First-principles data

We ran r2SCAN+rVV10 on Pb6S5 (space group C2/m) and found that its bulk modulus is 48 GPa. When interfacial germanium impurity on silicon lattice sites, TaSi2(10-10) on Si(001) (0.56×10¹⁴ per cm²) is calculated with DFT-r2SCAN (remark: the contact is strongly strained; an idealized interface; this method failed its lab check), the segregation energy (from the interior of Si) is -0.06 eV and the segregation energy (from the interior of TaSi2) is -0.64 eV. We ran r2SCAN+U on WTc2O6 (space group P42/mnm) and found that its magnetic moment is 0.0 μB/atom. We ran DFT-r2SCAN on NiAgAl2 (space group P4/mmm, No. 123) and found that its plasma frequency is 7.18 eV, its rms Fermi velocity is 10.9 ×10⁵ m/s, its resistivity times mean free path is 10.6 ×10⁻¹⁶ Ω m², its lowest plasma frequency is 7.03 eV, its highest plasma frequency is 7.47 eV and its resistivity times mean free path along best axis is 10.5 ×10⁻¹⁶ Ω m². When Li8Ta3W2Sb5O30 (space group P1, No. 1) is calculated with DFT-r2SCAN, the shear modulus is 108 GPa and the Young's modulus is 257 GPa. We ran r2SCAN+U on Sr8Fe2Ru2O13 (space group C2/m, No. 12) (at 600 K) and found that its frequency below which heat is carried (50%) is 63 cm-1 and its frequency below which heat is carried (90%) is 196 cm-1. When Ti-site Pb (PbTi) in β-Ti3Au (space group Pm-3n, No. 223) (1 in 24) is calculated with DFT-PBEsol, the substitution energy is 1.3 eV. When Cu2CrSbTe4 (space group R-3m, No. 166) (2 + 2 superlattice) is calculated with DFT-HSE06, the calculated band gap is 0.4 eV. When Al on Sn's site in Cu2CdSnSe2S2 (space group Fmm2) is calculated with r2SCAN with HSE06 band edges, the transition level above valence band (0/-1) is 0.05 eV and the transition level below conduction band (0/-1) is 0.81 eV. When MnCu6Ga2 (space group C2/m) is calculated with DFT-r2SCAN, the electrons per atom (filled shells, Mn 3d) is 5.6, the band centre from the Fermi level (filled shells, Mn 3d) is -3.29 eV, the electrons per atom (filled shells, Cu 3d) is 9.7, the band centre from the Fermi level (filled shells, Cu 3d) is -3.38 eV, the electrons per atom (filled shells, Ga 4s) is 1.3 and the band centre from the Fermi level (filled shells, Ga 4s) is -6.93 eV. When an orthorhombic BaPdS2(110)/chalcopyrite CuInTe2(103) stack is calculated with r2SCAN+rVV10 with HSE06 band edges, the valence offset (film less substrate) is -0.60 eV and the conduction offset (film less substrate) is -0.23 eV. We ran r2SCAN+rVV10 on HgGa2Se3S (space group P1) and found that its hole mass (at 22° from [1−1−1]) is 0.48 m_e, its hole mass (at 18° from the normal to the bc plane) is 0.96 m_e and its hole mass (at 6° from [01−1]) is 1.2 m_e. When C2H12Br4HgN2O (space group P2_1/m, No. 11) is calculated with r2SCAN+rVV10, the energy above hull is 71 meV/atom, the cohesive energy is 3.35 eV/atom, the density is 3.53 g/cm³ and the formation energy with spin-orbit coupling is -0.507 eV/atom. When ScPd2InGa2 (space group P-3m1, No. 164) is calculated with DFT-r2SCAN, the density is 8.211 g/cm³, the mean distance to the nearest neighbour is 2.679 Å, the lattice constant a is 4.416 Å, the lattice constant c is 6.132 Å and the mean distance from the In site to its 14 nearest neighbours is 3.027 Å. When Ruddlesden–Popper Sr3Ti2O7 is calculated with optB88-vdW, the volume is 13 Å³/atom. In the lab, Sr3Ti2O7 (I4/mmm) shows a volume of 12.92 Å³/atom (diffraction). When WC-type vanadium nitride (space group P-6m2, No. 187) is calculated with DFT-r2SCAN, the shear modulus is 279 GPa, the Young's modulus is 664 GPa, the Poisson ratio is 0.19, the density is 6.36 g/cm³, the hydrostatic bulk modulus is 355 GPa and the universal anisotropy index is 0.18. Measurements on VN (Fm-3m) find a Poisson's ratio of 0.256 (film, VRH average of measured elastic constants), a density of 6.1 g/cm³ (given as specific gravity) and a bulk modulus of 267.7 GPa (film, from elastic constants measured by line-focus acoustic microscopy). Measurements on VN (NaCl type, Fm-3m) find a shear modulus of 142 GPa. Measurements on VN (cubic, Fm-3m) find a Young's modulus of 380 GPa (298 K). We ran DFT-r2SCAN on Fe3Pt(111) surface (space group Pm-3n, No. 223) and found that its work function is 4.3 eV. When Rb5Ti2F12 (space group P1, No. 1) is calculated with r2SCAN+U, the Curie Weiss temperature is -0.23 K. We ran DFT (LDA) on Mo3Cr (space group Immm, No. 71) and found that its density of states within about 0.2 eV of the Fermi level is 0.715 states/eV per atom and its mean Fermi velocity is 5.757 10⁵ m/s. When Ba3CaAg4 (space group P4/mmm) is calculated with DFT-r2SCAN, the states at the Fermi level per eV per atom of its element (Ba 5d) is 1.21, the states at the Fermi level per eV per atom of its element (Ca 3d) is 0.50 and the states at the Fermi level per eV per atom of its element (Ag 4d) is 0.034. We ran DFT-HSE06 on NaLa23V7O44(PO4) (space group P1, No. 1) (remark: the magnetic order is undecided) and found that its largest atomic moment is 1.44 μB, its magnetisation is 0.13 T and its lead of parallel spins over the best other order is 0.0 meV per magnetic atom. We ran DFT-r2SCAN on TiSi(010)/Si(110), F interstitial at the interface (0.8×10¹⁴ per cm²) (remark: another sort of site lies lower; the contact is strongly strained; an idealized interface; this method failed its lab check) and found that its segregation energy (from the interior of Si) is -1.85 eV and its segregation energy (from the interior of TiSi) is -2.95 eV. When Nb2Si(001) surface (space group Pnma, No. 62) (Nb-terminated, with Si beneath) is calculated with DFT-r2SCAN, the outer atoms move out from slab middle (Nb) is -0.38 Å. When Rb5AuCl4 (space group I4/mmm) is calculated with r2SCAN+rVV10, the elastic constant (C11) is 27.3 GPa, the elastic constant (C12) is 20.0 GPa, the elastic constant (C13) is 4.1 GPa, the elastic constant (C33) is 43.7 GPa, the elastic constant (C44) is 4.0 GPa and the elastic constant (C66) is 19.5 GPa. We ran DFT-HSE06 on BaTa2O6 (space group P-31m) and found that its calculated band gap is 5.9 eV. As measured, BaTa2O6 (orthorhombic) has a band gap of 4.1 eV. When Ti2NbCo3 (space group Imma) is calculated with DFT-r2SCAN, the magnetisation is 0.53 T and the spin polarisation at Fermi level is 58 %. We ran DFT-r2SCAN on SrZrO3 (space group P4/mbm) and found that its formation energy is -3.6 eV/atom. As measured, SrZrO3 (orthorhombic perovskite, Pnma) has a formation enthalpy of -1768 kJ/mol, or -3.664 eV/atom (powder, 298.15 K, emf third-law analysis combined with binary oxide data). When Sn6SSeTe4 (space group P-3m1, No. 164) is calculated with MACE-MPA-0 (machine-learned potential), the volume is 30 Å³/atom. We ran DFT-r2SCAN on YAgSe2 (space group P2_12_12_1, No. 19) (remark: signs depend on the cell's orientation) and found that its piezoelectric strain coefficient (d14) is 1.4 pC/N, its piezoelectric strain coefficient (d25) is -1.4 pC/N and its piezoelectric strain coefficient (d36) is -5.1 pC/N. We ran DFT-PBEsol on Heusler FeCo2Ge (space group Fm-3m, No. 225) (+2.4% uniaxial strain along [110]) and found that its magnetic moment is 1.3 μB/atom. In the lab, unstrained FeCo2Ge (full-Heusler, Fm-3m) shows a saturation moment per atom of 1.425 μB. We ran r2SCAN+rVV10 on Cd4BeTe5 (space group I-4, No. 82) and found that its mean on site force constant (Cd) is 78 N/m, its mean on site force constant (Be) is 89 N/m and its mean on site force constant (Te) is 112 N/m. When HfTi2Sn (space group Cmcm) is calculated with DFT-r2SCAN, the states at Fermi level with spin-orbit coupling is 0.52 per eV per atom.